Simulation summary

1. Ba2ZnTeO6 [R-3m]: r²SCAN+rVV10 calculated smallest direct gap 2.89 eV
2. C14H16FeN2O6 [P21/c]: hybrid DFT (HSE06) calculated smallest direct gap 2.64 eV
3. CdGa4Sb4Se [R3m]: hybrid DFT (HSE06) calculated smallest direct gap 0.71 eV, calculated band-gap energy (incl. SOC) 0.47 eV
4. RbErSeS [R3m]: hybrid DFT (HSE06) (remark: 4f levels left out) calculated smallest direct gap 3.71 eV
5. PbAl2Si2O8 feldspar: hybrid DFT (HSE06) calculated smallest direct gap 5.97 eV, calculated band-gap energy (incl. SOC) 5.41 eV, calculated direct gap Eg,dir with spin-orbit coupling included 5.42 eV
6. Sn3Se2I2 [C2/m]: hybrid DFT (HSE06) calculated smallest direct gap 0.88 eV, calculated band-gap energy (incl. SOC) 0.79 eV, calculated direct gap Eg,dir with spin-orbit coupling included 0.79 eV
7. Sn2H3CPO3Cl2 [P-1]: hybrid DFT (HSE06) calculated smallest direct gap 4.46 eV, calculated band-gap energy (incl. SOC) 4.25 eV, calculated direct gap Eg,dir with spin-orbit coupling included 4.40 eV
8. MoBr2Cl [Pmmn]: hybrid DFT (HSE06) calculated smallest direct gap 3.16 eV
9. C11H12Cl2N6O [P-1]: hybrid DFT (HSE06) calculated smallest direct gap 4.04 eV, calculated band-gap energy (incl. SOC) 3.96 eV
10. TaBr2F2 [Immm]: r²SCAN+rVV10 calculated smallest direct gap 2.40 eV, calculated band-gap energy (incl. SOC) 2.20 eV
11. Rb2WOCl5 [I4mm]: hybrid DFT (HSE06) calculated smallest direct gap 2.77 eV
12. AgGaTe2 [I-42d]: OFR2 calculated smallest direct gap 0.52 eV; vs experiment: band gap 1.32 eV (chalcopyrite, direct)
13. SrC2 (strontium acetylide) [Immm]: hybrid DFT (HSE06) calculated smallest direct gap 4.17 eV, calculated band-gap energy (incl. SOC) 3.92 eV
14. lithium calcium arsenide Li4CaAs2 [R-3m]: hybrid DFT (HSE06) calculated smallest direct gap 2.44 eV, calculated band-gap energy (incl. SOC) 1.46 eV
15. AgAuSb2Te4 [C2/c]: hybrid DFT (HSE06) calculated smallest direct gap 1.25 eV
16. BaSrSi [Pnma]: hybrid DFT (HSE06) calculated smallest direct gap 0.91 eV, calculated band-gap energy (incl. SOC) 0.91 eV
17. Na2SiO3 [Cmc21]: hybrid DFT (HSE06) calculated smallest direct gap 6.06 eV, calculated band-gap energy (incl. SOC) 5.75 eV
18. hafnium niobium oxide HfNb2O5 [P-1]: DFT (r2SCAN) calculated smallest direct gap 1.24 eV
19. tin iridium oxide SnIrO4 [Cmmm]: hybrid DFT (HSE06) calculated smallest direct gap 1.08 eV
20. potassium uranium plutonium sulfide K2UPu2S6 [C2/m]: hybrid DFT (HSE06) calculated smallest direct gap 2.38 eV
21. K2ReN3 [Cmcm]: hybrid DFT (HSE06) calculated smallest direct gap 1.52 eV, calculated band-gap energy (incl. SOC) 1.39 eV, calculated direct gap Eg,dir with spin-orbit coupling included 1.49 eV
22. LaIr3O6 [C2/m]: DFT (r2SCAN) calculated smallest direct gap 2.31 eV
23. calcium magnesium tungsten nitride CaMg2WN4 [Pmn2_1]: GW (G0W0@r²SCAN) calculated smallest direct gap 4.97 eV, renormalisation factor Z at the valence-band maximum 0.76, quasi-particle pole strength at the conduction band bottom 0.82, calculated band-gap energy (incl. SOC) 4.70 eV, calculated direct gap Eg,dir with spin-orbit coupling included 4.94 eV
24. calcium aluminum antimonide Ca3AlSb3 [Pnma]: hybrid DFT (HSE06) calculated smallest direct gap 0.76 eV; vs experiment: band gap 0.65 eV
25. BiSc(PO4)2 [P-3m1]: hybrid DFT (HSE06) calculated smallest direct gap 5.24 eV, calculated band-gap energy (incl. SOC) 4.24 eV, calculated direct gap Eg,dir with spin-orbit coupling included 4.25 eV
26. Nb3MoTe8 [Pm]: hybrid DFT (HSE06) calculated smallest direct gap 0.20 eV
27. vanadium tungsten oxide V5W3O20 [P1]: hybrid DFT (HSE06) calculated smallest direct gap 1.95 eV, calculated band-gap energy (incl. SOC) 1.76 eV
28. PrB3O6 (praseodymium metaborate) [C2/c]: hybrid DFT (HSE06) (remark: 4f levels left out) calculated smallest direct gap 7.39 eV
29. C14H10O2N2Br2 [P-1]: hybrid DFT (HSE06) calculated smallest direct gap 2.79 eV, calculated band-gap energy (incl. SOC) 2.55 eV
30. CoGeTe [Pbca]: hybrid DFT (HSE06) calculated smallest direct gap 0.87 eV; vs experiment: band gap 0.6 eV (orthorhombic, approximate)
31. Al2CS [R-3m]: hybrid DFT (HSE06) calculated smallest direct gap 4.03 eV
32. InO(OH) (indium oxide hydroxide) [P2_13]: hybrid DFT (HSE06) calculated smallest direct gap 3.37 eV, calculated band-gap energy (incl. SOC) 3.35 eV; vs experiment: InO(OH) (Pmn21): optical gap 3.7 eV (at an unstated temperature, by diffuse reflectance, on a powder)